Ac4RhIr2 [C2/m] was studied in r2SCAN meta-GGA, where its unscreened plasma energy of free electrons equals 3.62 eV, its least unscreened plasma energy over polarisations equals 3.28 eV, its lowest plasmon equals 11.62 eV, its sunlight absorbed by an opaque piece equals 50 %, its daylight through a 10 nm film equals 27 % and its width of hyperbolic range equals 0.00 eV.
Within r2SCAN meta-GGA, Zn2SiO4-III is found to have a static dielectric constant of 6. Experimentally, Zn2SiO4 (willemite, R-3) has a static permittivity of 6.5 (ceramic, microwave frequency, up to 97% dense).
Within r2SCAN meta-GGA, Y3BiO3 (yttrium bismuth oxide) [C2/m, #12] is found to have a nearest neighbours (Y–O) of 2.20 Å and a nearest neighbours (Y–Bi) of 3.22 Å.
Within r2SCAN meta-GGA, intermetallic Fe2Co2Ni [I4/mmm, #139] is found to have a magnetic moment of 2.1 μB/atom.
Within r2SCAN meta-GGA, Ca2Pt3InGe4 (calcium platinum indium germanide) [P-4m2, #115] is found to have a unscreened plasma energy of free electrons of 5.08 eV, a least unscreened plasma energy over polarisations of 4.31 eV, a lowest plasmon of 13.99 eV, a plasmonic quality −ε1/ε2 at 633 nm of 0.27, a sunlight absorbed by an opaque piece of 41 % and a daylight through a 10 nm film of 37 %.
Within r2SCAN shifted to the HSE06 gap, LaPaGe2O8 [I-4m2, #119] is found to have a refractive index at 589 nm (across c) of 1.96 and a refractive index at 589 nm (along c) of 2.04.
Within DFT (PBEsol), intermetallic Pt2CuAl6 [P-3m1, #164] is found to have a formation energy of -0.6 eV/atom.
Within r2SCAN+rVV10, the Ag(100)/CsF(100) interface (remark: this method failed a lab check: work of separation) is found to have a work of separation of 0.324 J/m².
K7NaZn2O6 (potassium sodium zinc oxide) [P-1, #2] was studied in r2SCAN meta-GGA, where its electrons per atom (filled shells, K 3p) equals 6.0, its band centre from the valence band top (filled shells, K 3p) equals -13.16 eV, its electrons per atom (filled shells, Zn 3d) equals 9.9, its band centre from the valence band top (filled shells, Zn 3d) equals -5.07 eV, its electrons per atom (filled shells, O 2p) equals 5.4 and its band centre from the valence band top (filled shells, O 2p) equals -1.06 eV.
Within DFT-LDA, Cs2TeS2 [Cmc21, #36] is found to have a hole mass (harmonic mean over directions) of 0.850 m_e.
Within r2SCAN + SOC, electrons in BaPtF6 [R-3m] is found to have a Seebeck coefficient at 300 K (doping 1e+18 per cm³) of -732 μV/K, a Seebeck coefficient at 300 K (doping 1e+19 per cm³) of -535 μV/K, a Seebeck coefficient at 300 K (doping 1e+20 per cm³) of -348 μV/K and a Seebeck coefficient at 300 K (doping 1e+21 per cm³) of -196 μV/K.
intermetallic Sc3ZrCu2 [P4/mmm, #123] ((001)-plane biaxial strain: +2.4%) was studied in r2SCAN meta-GGA, where its lowest optical phonon at the zone centre (negative if imaginary) equals 91.94 cm⁻¹.
Within r2SCAN meta-GGA, CaLaPd5Si2 (calcium lanthanum palladium silicide) [P4/mmm, #123] is found to have a mean Bader charge (Ca) of 1.45 e, a mean Bader charge (La) of 1.49 e, a mean Bader charge (Pd) of -0.70 e and a mean Bader charge (Si) of 0.27 e.
A slab model of the (001) surface of YPt4Ge (yttrium platinum germanide) (thickness ≈ 14 Å, indices referred to the ordered cell) was studied in MVS, where its density of states within about 0.2 eV of the Fermi level equals 0.367 states/eV per atom.
Within r2SCAN meta-GGA, Li3HSe [Pm-3m, #221] is found to have an electron density of states mass of 0.86 m_e, an effective density of conduction states at 300 K of 2e+19 per cm³, a distance to the next conduction band of 0.75 eV, a hole mass of 0.51 m_e, a hole density of states mass of 1.7 m_e and an effective density of valence states at 300 K of 5.8e+19 per cm³.
K2La2O(BO3)2 [P21/c, #14] was studied in r2SCAN meta-GGA, where its elastic constant (C11) equals 134 GPa, its elastic constant (C12) equals 61.7 GPa, its elastic constant (C13) equals 53.3 GPa, its elastic constant (C22) equals 144 GPa, its elastic constant (C23) equals 53.3 GPa and its elastic constant (C33) equals 117 GPa.
KNa2PuO5 [Immm] was studied in r2SCAN meta-GGA, where its nearest neighbours (Pu–O) equals 1.92 Å, its nearest neighbours (Na–O) equals 2.29 Å and its nearest neighbours (K–O) equals 2.96 Å.
Within r2SCAN+U, BaMnAsO6 [P312, #149] is found to have a mean phonon frequency of 365 cm-1, a Debye temperature of the mean phonon frequency of 699 K, a widest phonon gap of 40 cm-1, a zero point energy of 67.8 meV/atom and an isochoric specific heat at 298 K of 0.465 J/(g K).
intermetallic Ag10In3 [P63/m, #176] was studied in r2SCAN meta-GGA, where its resistivity times mean free path along worst axis equals 15.6 ×10⁻¹⁶ Ω m².
Within r2SCAN meta-GGA, CsInBr2 (cesium indium bromide) [R-3m, #166] ((0001)-plane biaxial strain: +1.5%) is found to have a lowest optical phonon at the zone centre (negative if imaginary) of 19.12 cm⁻¹, a mean electronic relative permittivity of 3.419, a long-wavelength refractive index (mean over directions) of 1.849 and a birefringence (extraordinary less ordinary index) of -0.105.
La2ThS5 (lanthanum thorium sulfide) [Pnma, #62] was studied in r2SCAN meta-GGA, where its elastic constant (C44) equals 43.6 GPa, its elastic constant (C55) equals 35.9 GPa and its elastic constant (C66) equals 40.9 GPa.
ScAgSn [P-62m] was studied in HSE06 + SOC, where its undoped Seebeck coefficient (a, 300 K) equals -6 μV/K, its undoped Seebeck coefficient (a, 600 K) equals 2 μV/K, its undoped Seebeck coefficient (a, 900 K) equals 16 μV/K, its undoped Seebeck coefficient (c, 300 K) equals -26 μV/K, its undoped Seebeck coefficient (c, 600 K) equals -30 μV/K and its undoped Seebeck coefficient (c, 900 K) equals -21 μV/K.
Within HSE06 + SOC, n-type conduction in Ca2PN3 [Cmce, #64] is found to have a highest power factor over relaxation time (with a coefficient of at least 100 microvolt per K, 300 K) of 5.2 ×10¹⁰ W/(m K² s).
SbGaN2 [R-3m, #166] was studied in DFT-LDA, where its volume equals 12 Å³/atom.
Within r2SCAN meta-GGA, Ba3YPd2O9 (barium yttrium palladium oxide) [P-3m1, #164] is found to have an electrons per atom (filled shells, O 2p) of 5.0 and a band centre from the Fermi level (filled shells, O 2p) of -2.09 eV.
Within r2SCAN+rVV10, Sr2CaBiN (strontium calcium bismuth nitride) [P4/mmm, #123] (evaluated at temperature T = 600 K) is found to have a cubic forces at classical thermal displacements percent of harmonic of 23, a four phonon percent of heat carrying phonons scattering of 21 and a tunnelling percent of conductivity of 11.
scottyite (BaCu2Si2O7) was studied in r2SCAN+U, where its mean Bader charge (Ba) equals 1.69 e, its mean Bader charge (Cu) equals 1.21 e, its mean Bader charge (Si) equals 3.31 e and its mean Bader charge (O) equals -1.53 e.
Within r2SCAN meta-GGA, Ta2AlC MAX phase [P63/mmc] is found to have an elastic constant C11 of 358 GPa, an elastic constant C13 of 135 GPa and an elastic constant C33 of 351 GPa.
UO2F2 [R-3m] was studied in r2SCAN+D3(BJ), where its volume equals 16 Å³/atom. In experiments on it, the volume is 16.03 Å³/atom (diffraction).
melilite-type Ca2ZnSi2O7 was studied in r2SCAN meta-GGA, where its electron density of states mass equals 0.48 m_e, its effective density of conduction states at 300 K equals 8.4e+18 per cm³, its distance to the next conduction band equals 1.59 eV, its hole mass equals 3.7 m_e, its hole density of states mass equals 4.0 m_e and its effective density of valence states at 300 K equals 2e+20 per cm³.
N-type conduction in low-temperature GeS2 [Fdd2, #43] was studied in HSE06 + SOC, where its Seebeck coefficient at 900 K (doping 1e+18 per cm³) equals -742 μV/K, its Seebeck coefficient at 900 K (doping 1e+19 per cm³) equals -543 μV/K, its Seebeck coefficient at 900 K (doping 1e+20 per cm³) equals -346 μV/K and its Seebeck coefficient at 900 K (doping 1e+21 per cm³) equals -156 μV/K.
intermetallic CaRhCu [Pnma, #62] was studied in r2SCAN meta-GGA, where its volume equals 18 Å³/atom.